| crystal | space group | theory | result | experiment |
|---|---|---|---|---|
| C6H12N2O4Pd | P-1 | r²SCAN+rVV10 | G 6.9 GPa; tensile modulus 18.4 GPa; Poisson's coefficient ν 0.33; density ρ 2.27 g/cm³; incompressibility K 17.0 GPa; Ranganathan–Ostoja-Starzewski anisotropy index 3.4 | - |
| C13H15N3O2S | P-1 | r²SCAN+rVV10 | G 6.1 GPa; tensile modulus 16.0 GPa; Poisson's coefficient ν 0.32; density ρ 1.46 g/cm³; incompressibility K 14.2 GPa; Ranganathan–Ostoja-Starzewski anisotropy index 1.6 | - |
| Mg8Rh2Ag | C2/m | r²SCAN | G 24.9 GPa; tensile modulus 65.9 GPa; Poisson's coefficient ν 0.32; density ρ 4.21 g/cm³; incompressibility K 58.9 GPa; Ranganathan–Ostoja-Starzewski anisotropy index 6.2 | - |
| alpha-gallium trifluoride | - | r²SCAN | G 50.7 GPa; tensile modulus 110 GPa; Poisson's coefficient ν 0.08; density ρ 4.57 g/cm³; incompressibility K 36.8 GPa; Ranganathan–Ostoja-Starzewski anisotropy index 2.5 | density 4.47 g/cm³ (298 K), bulk modulus 28 GPa (powder, angle-dispersive X-ray diffraction up to 10 GPa) |
| BaMg5Zn2 | Immm | r²SCAN | G 17.2 GPa; tensile modulus 44.6 GPa; Poisson's coefficient ν 0.29; density ρ 3.24 g/cm³; incompressibility K 35.4 GPa; Ranganathan–Ostoja-Starzewski anisotropy index 4.0 | - |
| CaScPt2 | P4/mmm | r²SCAN | G 39 GPa; tensile modulus 105 GPa | - |
| magnesium metaborate (MgB2O4) | C2/c | r²SCAN | G 102 GPa; tensile modulus 253 GPa | - |
| LaPd6Sn4 | P-6m2 | PBEsol | G 24 GPa; tensile modulus 67 GPa | - |
| Sc2Co3Ni | R-3m | r²SCAN | G 61.3 GPa; tensile modulus 161 GPa; Poisson's coefficient ν 0.31; density ρ 6.59 g/cm³; incompressibility K 139 GPa; Ranganathan–Ostoja-Starzewski anisotropy index 0.62 | - |
| HfTi2Si2 | P4/mbm | r²SCAN | G 106 GPa; tensile modulus 257 GPa; Poisson's coefficient ν 0.21; density ρ 6.85 g/cm³; incompressibility K 146 GPa; Ranganathan–Ostoja-Starzewski anisotropy index 0.30 | - |
| Ca2MgGa3 | Cm | r²SCAN | G 32.6 GPa; tensile modulus 79.7 GPa; Poisson's coefficient ν 0.22; density ρ 3.85 g/cm³; incompressibility K 47.3 GPa; Ranganathan–Ostoja-Starzewski anisotropy index 0.85 | - |
| thorium sesquicarbide (Th2C3) | I-43d | r²SCAN | G 87 GPa; tensile modulus 218 GPa | - |
| Mg8RuIr2 | Immm | r²SCAN | G 39.0 GPa; tensile modulus 102 GPa; Poisson's coefficient ν 0.30; density ρ 5.89 g/cm³; incompressibility K 85.5 GPa; Ranganathan–Ostoja-Starzewski anisotropy index 0.42 | - |
| ordered Mg0.5Hg0.5Te | P3m1 | r²SCAN+rVV10 | G 12.5 GPa; tensile modulus 34.1 GPa; Poisson's coefficient ν 0.36; density ρ 5.85 g/cm³; incompressibility K 40.4 GPa; Ranganathan–Ostoja-Starzewski anisotropy index 0.32 | - |
| Pt3SnBi2 | Cmcm | r²SCAN | G 34.6 GPa; tensile modulus 94.8 GPa; Poisson's coefficient ν 0.37; density ρ 14 g/cm³; incompressibility K 122 GPa; Ranganathan–Ostoja-Starzewski anisotropy index 0.64 | - |
| MnTiSe2 | P-6m2 | r²SCAN | G 31 GPa; tensile modulus 82 GPa | - |
| Sc6Mg5Al | Cmmm | r²SCAN | G 36.0 GPa; tensile modulus 89.0 GPa; Poisson's coefficient ν 0.24; density ρ 2.58 g/cm³; incompressibility K 56.1 GPa; Ranganathan–Ostoja-Starzewski anisotropy index 3.2 | - |
| WNi2Ir | I-4m2 | r²SCAN | G 123 GPa; tensile modulus 325 GPa; Poisson's coefficient ν 0.32; density ρ 16.2 g/cm³; incompressibility K 306 GPa; Ranganathan–Ostoja-Starzewski anisotropy index 0.81 | - |
| Ti4GaSb | P4/mcc | r²SCAN | G 68.4 GPa; tensile modulus 170 GPa; Poisson's coefficient ν 0.24; density ρ 5.91 g/cm³; incompressibility K 110 GPa; Ranganathan–Ostoja-Starzewski anisotropy index 0.30 | - |
| hexagonal yttrium oxide sulfide | P-3m1 | r²SCAN | G 71 GPa; tensile modulus 179 GPa | - |
| LaNiGe2Si | I4mm | r²SCAN | G 58.4 GPa; tensile modulus 148 GPa; Poisson's coefficient ν 0.26; density ρ 6.79 g/cm³; incompressibility K 105 GPa; Ranganathan–Ostoja-Starzewski anisotropy index 0.10 | - |
| BaGdCuTe3 | Cmcm | r²SCAN+rVV10 | G 20.1 GPa; tensile modulus 51.9 GPa; Poisson's coefficient ν 0.29; density ρ 6.57 g/cm³; incompressibility K 40.9 GPa; Ranganathan–Ostoja-Starzewski anisotropy index 2.0 | - |
| La3Fe2Al3 | C2/m | r²SCAN | G 26.3 GPa; tensile modulus 67.9 GPa; Poisson's coefficient ν 0.29; density ρ 5.38 g/cm³; incompressibility K 52.0 GPa; Ranganathan–Ostoja-Starzewski anisotropy index 4.2 | - |
| HfRe2 | P63/mmc | r²SCAN | G 81.4 GPa; tensile modulus 222 GPa; Poisson's coefficient ν 0.37; density ρ 17.8 g/cm³; incompressibility K 276 GPa; Ranganathan–Ostoja-Starzewski anisotropy index 0.15 | - |